Calculated properties

According to r²SCAN+rVV10, monoclinic RhTeI in C2/m has a hole density of states mass of 3.3 m_e, an effective density of valence states at 300 K of 1.5e+20 per cm³ and a distance to the next valence band of 0.08 eV.
According to DFT-r2SCAN, ZnTa2O6 in Pbcn has a specific heat at 300 K of 0.329 J/(g K).
At the DFT (LDA) level, rock-salt CaS in Fm-3m shows an energy of formation of -2.30 eV per atom. Experiment gives it a formation enthalpy of -114.3 kcal/mol (298 K).
According to r²SCAN+rVV10, rhombohedral Na₃AuTe₂ in R3̄c has an energy of formation of -0.85 eV per atom.
According to DFT (LDA), A-site-ordered perovskite YV₄Cu₃O₁₂ has a density of states within about 0.4 eV of the Fermi level of 0.407 states/eV per atom and a largest spin moment on one atom of 0.001 μB.
According to DFT-PBEsol, tetragonal Cu₅CdSn₂Te₄Se₄(112) in P4̄2m has a surface energy of 0.39 J/m².
At the r²SCAN+rVV10 level, tetragonal Nb₄SiBi₂ in I4/mcm shows an energy of formation of -0.34 eV per atom.
According to DFT-HSE06, trigonal Ba₃MgRh₂O₈ in P3̄m1 has a calculated band gap of 0.00 eV.
According to DFT-HSE06, trigonal Li₉Mg₂ZnO₃ in P3̄m1 has a calculated band gap of 0.00 eV.
At the DFT-r2SCAN level, CaAuIn6 in P4/mmm shows a nearest neighbours (In–In) of 2.75 Å, a nearest neighbours (Au–In) of 2.85 Å and a nearest neighbours (Ca–In) of 3.60 Å.
At the r²SCAN+rVV10 level, H2SeO4 in P212121 shows a mean Bader basin volume (H) of 1.3 Å³, a mean Bader basin volume (Se) of 8.2 Å³ and a mean Bader basin volume (O) of 16.2 Å³.
At the r²SCAN+rVV10 level, CsBiMnSe3 in Cmcm shows a mean electron mass of 0.27 electron masses.
According to DFT-HSE06, Ta4WN5 in P-6m2 has a volume of 10.5 Å³ per atom.
At the DFT-r2SCAN level, rhombohedral CaCuTi(PO₄)₃ in R3c shows a distance to the next valence band of its spin of 0.03 eV.
According to r²SCAN+rVV10, C21H14INO2S in P-1 has an electrons per atom (filled shells, C 2p) of 2.8, a band centre from the valence band top (filled shells, C 2p) of -4.73 eV, an electrons per atom (filled shells, H 1s) of 0.7, a band centre from the valence band top (filled shells, H 1s) of -5.73 eV, an electrons per atom (filled shells, O 2p) of 4.8 and a band centre from the valence band top (filled shells, O 2p) of -3.95 eV.
According to DFT-r2SCAN, the (10-10) surface of Hf2Pd3In in P-3m1 (12.0 Å film) has a work function of 4.19 eV.
At the DFT-r2SCAN level, the vacancy–Ta complex (V_Zr–Ta_Hf) in hafnium zirconate (HfZrO₄) in Pc (an ordered alloy) (remark: Ta_Hf–v_Zr can rearrange into a lower defect) shows a metastable transition level above valence band (-1/-2) of 1.04 eV and a metastable transition level above valence band (-2/-3) of 0.87 eV.
According to DFT-r2SCAN, elpasolite (dipotassium sodium aluminum hexafluoride) (at 300 K) has a frequency below which heat is carried (50%) of 62 cm-1 and a frequency below which heat is carried (90%) of 217 cm-1.
According to r²SCAN+rVV10, triclinic C₁₆H₁₁NO in P1̄ has an energy above hull of 438 meV/atom, a cohesive energy of 5.19 eV/atom and a density of 1.29 g/cm³.
At the DFT-r2SCAN level, the (100) surface of HfGe2O6 in C2/c (ending in O over Ge, O and O) shows a surface energy of 0.95 J/m².
At the r²SCAN+rVV10 level, hexagonal YbAgBi in P6₃mc shows an electrons per atom (filled shells, Yb 5d) of 1.8, an electrons per atom (filled shells, Yb 4f) of 13.9, a band centre from the Fermi level (filled shells, Yb 4f) of -0.35 eV, an electrons per atom (filled shells, Ag 4d) of 9.8, a band centre from the Fermi level (filled shells, Ag 4d) of -5.77 eV and an electrons per atom (filled shells, Bi 6s) of 1.5.
According to revTPSS, orthorhombic SiSe2 in Ibam (remark: it relaxed far from the starting structure) has a volume of 45.8 Å³ per atom. When it is measured, the volume is 28.28 Å³/atom (diffraction).
According to r²SCAN+SOC, electrons in Zn2TeSe in I-42d has a Seebeck coefficient at 600 K (doping 1e+18 per cm³) of -315 μV/K, a Seebeck coefficient at 600 K (doping 1e+19 per cm³) of -140 μV/K and a Seebeck coefficient at 600 K (doping 1e+20 per cm³) of -48 μV/K.
At the r²SCAN+rVV10 level, triclinic C₁₂H₁₅CuN₃O₅ in P1̄ shows a mean Bader charge (N) of -1.34 e, a mean Bader charge (H) of 0.14 e, a mean Bader charge (Cu) of 1.19 e, a mean Bader charge (C) of 0.57 e and a mean Bader charge (O) of -1.23 e.
At the r²SCAN with HSE06 band edges level, Mg on Y's site in Y2ZnS4 in Pnma (site 4a at 0 0 0) shows a unpaired electrons (charge +3) of 0.00, a unpaired electrons (charge 0) of 1 and a unpaired electrons (charge -1) of 0.00.
At the DFT-HSE06 level, tetragonal Ba₂CuOsO₆ in I4/mmm shows a calculated least direct gap of 0.86 eV.
According to r²SCAN+SOC, HgZn2Te3 in Cc (remark: The undoped crystal's own electrons and holes change the coefficient by 10 μV/K or more up to 10¹⁸ per cm³ at 900 K, and the second set's often at heavier doping and lower temperature too. Those values hang on the gap, and on giving electrons and holes the same relaxation time. r2SCAN usually makes a gap too narrow. HSE06 gives these bands a gap of 1.14 eV) has a undoped Seebeck coefficient with scattering by density of states (600 K) of -612 μV/K and a undoped Seebeck coefficient with scattering by density of states (900 K) of -403 μV/K.
According to HSE06+SOC, the InGaAs (In content 43.75%)/In₀.₁₂₅Al₀.₈₇₅As₀.₆₈₇₅Sb₀.₃₁₂₅ interface (substrate: In₀.₈₇₅Al₀.₁₂₅As(001)) has an electron barrier from the first layer into the second of 0.937 eV, a hole barrier from the first layer into the second of 0.156 eV, a calculated first layer's gap of 0.304 eV and a calculated second layer's gap of 1.40 eV.
At the r²SCAN+rVV10 level, monoclinic C₇H₇N₅ in P2₁/c shows a calculated band gap of 2.65 eV.
According to DFT-PBEsol, B1 vanadium(IV) carbide (+2.25% shear strain between [110] and [001]) has a density of states within about 0.2 eV of the Fermi level of 0.543 states/eV per atom, a mean Fermi velocity of 4.802 10⁵ m/s, an energy relative to the unstrained cell of 2.653 meV/atom and a shear stress of 4.407 GPa.
According to DFT-r2SCAN, the (201) surface of Pd5Cu2In2 in P4/mmm has a surface energy of 1.38 J/m².
At the DFT-r2SCAN level, VCrB4 in I-4m2 shows a states at the Fermi level of 0.32 per eV per atom.